DFT results

Task: estimate the r²SCAN+U+rVV10 result for Mn2GeO5 in Pmmn.
Answer: mean atomic volume 12 A^3/atom

Q: What does GGA-PBEsol give for TaRuN in #129?
A: The mean atomic volume is 12 A^3/atom.

Q: What does r²SCAN+rVV10 give for CsSiCl$_{3}$ in #221?
A: The mean atomic volume is 27 A^3/atom.

In experiments on SnNb2O6 (C2/c), the volume is 12.87 Å³/atom (diffraction).
Task: estimate the r²SCAN result for SnNb2O6 in P-3.
Answer: mean atomic volume 14 A^3/atom